First-principles data

When Zr3Mn3C (space group Fd-3m) is calculated with r²SCAN, the site magnetic moment (max.) is 3.59 Bohr magnetons, the spontaneous magnetization is 0.24 T and the modulus of the electron spin polarization P(E_F) is 27 %.

When ZnGdSi (space group P-6m2, No. 187) is calculated with r²SCAN, the site magnetic moment (max.) is 7.18 Bohr magnetons, the spontaneous magnetization is 1.43 T, the modulus of the electron spin polarization P(E_F) is 16 % and the magnetic energy difference ΔE = E_other − E_FM (lowest-energy other order) is 8 meV per magnetic atom.

As measured, CrO2 (P42/mnm) has a saturation magnetisation of 0.62 T (293 K). We ran r²SCAN+U on chromium(IV) oxide (space group Cmcm, No. 63) and found that its site magnetic moment (max.) is 2.39 Bohr magnetons, its spontaneous magnetization is 0.00 T and its magnetic energy difference ΔE = E_other − E_FM (lowest-energy other order) is -4 meV per magnetic atom.

When Ru2LaNaO6 (space group R32, No. 155) is calculated with r²SCAN, the site magnetic moment (max.) is 1.12 Bohr magnetons, the spontaneous magnetization is 0.40 T, the modulus of the electron spin polarization P(E_F) is 100 % and the magnetic energy difference ΔE = E_other − E_FM (lowest-energy other order) is 56 meV per magnetic atom.

We ran r²SCAN+U on BaAgFeIrO6 (space group R3) and found that its site magnetic moment (max.) is 3.93 Bohr magnetons, its spontaneous magnetization is 0.00 T and its magnetic energy difference ΔE = E_other − E_FM (lowest-energy other order) is -59 meV per magnetic atom.

When VBaO3 (space group P4mm, No. 99) is calculated with r²SCAN+U, the site magnetic moment (max.) is 0.72 Bohr magnetons, the spontaneous magnetization is 0.00 T and the magnetic energy difference ΔE = E_other − E_FM (lowest-energy other order) is -48.3 meV per magnetic atom.

We ran r²SCAN on ZnCu2Li6O6 (space group C2/m, No. 12) and found that its site magnetic moment (max.) is 0.64 Bohr magnetons, its spontaneous magnetization is 0.00 T and its magnetic energy difference ΔE = E_other − E_FM (lowest-energy other order) is -3 meV per magnetic atom.

We ran r²SCAN+U on KNaCoO3 (space group Cmcm) and found that its site magnetic moment (max.) is 2.13 Bohr magnetons, its spontaneous magnetization is 0.00 T and its magnetic energy difference ΔE = E_other − E_FM (lowest-energy other order) is -42 meV per magnetic atom.

When Mn3Zn2O5 (space group Cm, No. 8) is calculated with r²SCAN+U, the site magnetic moment (max.) is 3.98 Bohr magnetons, the spontaneous magnetization is 0.00 T and the magnetic energy difference ΔE = E_other − E_FM (lowest-energy other order) is -173 meV per magnetic atom.

Experimentally, NiFe (alloy, Fm-3m) has an ordered moment of 2.6 μB (for Fe, neutron diffuse scattering). Experimentally, NiFe (Fm-3m) has a saturation magnetisation of 1.6 T (nominal composition, typical value). We ran GGA-PBE on L10 NiFe and found that its site magnetic moment (max.) is 2.67 Bohr magnetons, its spontaneous magnetization is 1.68 T, its modulus of the electron spin polarization P(E_F) is 46 % and its magnetic energy difference ΔE = E_other − E_FM (lowest-energy other order) is 76 meV per magnetic atom.

In the lab, MnSb2O6 (P-31m) shows a saturation moment per atom of 0.5444 μB (powder, in a saturating field, 2.4 K, pulsed-field magnetisation up to 25 T). In the lab, MnSb2O6 (P321) shows an ordered moment of 4.6 μB (for Mn, at 2.6 K, by neutron diffraction, on a powder). We ran r²SCAN on PbSb2O6-type manganese(II) antimonate and found that its site magnetic moment (max.) is 4.32 Bohr magnetons, its spontaneous magnetization is 0.00 T and its magnetic energy difference ΔE = E_other − E_FM (lowest-energy other order) is -7 meV per magnetic atom.

When WTi6MnO16 (space group Pmmm, No. 47) is calculated with r²SCAN+U, the site magnetic moment (max.) is 4.02 Bohr magnetons, the spontaneous magnetization is 0.00 T and the magnetic energy difference ΔE = E_other − E_FM (lowest-energy other order) is -6.9 meV per magnetic atom.

When FeNaK2O3 (space group Cmme, No. 67) is calculated with r²SCAN, the site magnetic moment (max.) is 3.51 Bohr magnetons, the spontaneous magnetization is 0.00 T and the magnetic energy difference ΔE = E_other − E_FM (lowest-energy other order) is -234 meV per magnetic atom.

We ran r²SCAN on Ti3Sn (space group Cmcm) and found that its site magnetic moment (max.) is 0.76 Bohr magnetons, its spontaneous magnetization is 0.00 T, its modulus of the electron spin polarization P(E_F) is 0.0 % and its magnetic energy difference ΔE = E_other − E_FM (lowest-energy other order) is -11 meV per magnetic atom.

When Ni2Mg3Lu12 (space group I4/mmm, No. 139) is calculated with r²SCAN, the site magnetic moment (max.) is 0.08 Bohr magnetons, the spontaneous magnetization is 0.05 T, the modulus of the electron spin polarization P(E_F) is 36 % and the magnetic energy difference ΔE = E_other − E_FM (lowest-energy other order) is 13 meV per magnetic atom.

We ran r²SCAN on RuAcO3 (space group Pm-3m, No. 221) (remark: the magnetic order is undecided) and found that its site magnetic moment (max.) is 0.52 Bohr magnetons, its spontaneous magnetization is 0.00 T, its modulus of the electron spin polarization P(E_F) is 0.0 % and its magnetic energy difference ΔE = E_other − E_FM (lowest-energy other order) is -3 meV per magnetic atom.

We ran r²SCAN on Sc2Sb (space group P4/nmm) (remark: the magnetic order is undecided) and found that its site magnetic moment (max.) is 0.32 Bohr magnetons, its spontaneous magnetization is 0.07 T, its modulus of the electron spin polarization P(E_F) is 11 % and its magnetic energy difference ΔE = E_other − E_FM (lowest-energy other order) is 2 meV per magnetic atom.

When Co2Ag3F7 (space group P1, No. 1) is calculated with r²SCAN+U, the site magnetic moment (max.) is 2.61 Bohr magnetons, the spontaneous magnetization is 0.00 T and the magnetic energy difference ΔE = E_other − E_FM (lowest-energy other order) is -10 meV per magnetic atom.

We ran r²SCAN+U on Ca5Co3O8 (space group F222) and found that its site magnetic moment (max.) is 2.63 Bohr magnetons, its spontaneous magnetization is 0.00 T and its magnetic energy difference ΔE = E_other − E_FM (lowest-energy other order) is -8 meV per magnetic atom.

When Os3K2O8 (space group C2/m, No. 12) is calculated with r²SCAN+rVV10, the site magnetic moment (max.) is 0.57 Bohr magnetons, the spontaneous magnetization is 0.00 T, the modulus of the electron spin polarization P(E_F) is 0.0 % and the magnetic energy difference ΔE = E_other − E_FM (lowest-energy other order) is -30.4 meV per magnetic atom.

We ran r²SCAN+rVV10 on RuNaTeO6 (space group P2/c, No. 13) and found that its site magnetic moment (max.) is 1.34 Bohr magnetons and its spontaneous magnetization is 0.00 T.

When CoKCsO3 (space group Ama2, No. 40) is calculated with r²SCAN+U, the site magnetic moment (max.) is 2.84 Bohr magnetons, the spontaneous magnetization is 0.00 T and the magnetic energy difference ΔE = E_other − E_FM (lowest-energy other order) is -263.5 meV per magnetic atom.

In experiments on SnMnNi2 (Fm-3m), the saturation magnetisation is 0.754 T (full Heusler, approximate value). We ran GGA-PBE on Heusler SnMnNi2 and found that its site magnetic moment (max.) is 3.55 Bohr magnetons, its spontaneous magnetization is 0.86 T, its modulus of the electron spin polarization P(E_F) is 25 % and its magnetic energy difference ΔE = E_other − E_FM (lowest-energy other order) is 61 meV per magnetic atom.

When CsCr5Te8 (space group C2/m) is calculated with GGA-PBE, the site magnetic moment (max.) is 2.97 Bohr magnetons, the spontaneous magnetization is 0.09 T, the modulus of the electron spin polarization P(E_F) is 60 % and the magnetic energy difference ΔE = E_other − E_FM (lowest-energy other order) is -6 meV per magnetic atom.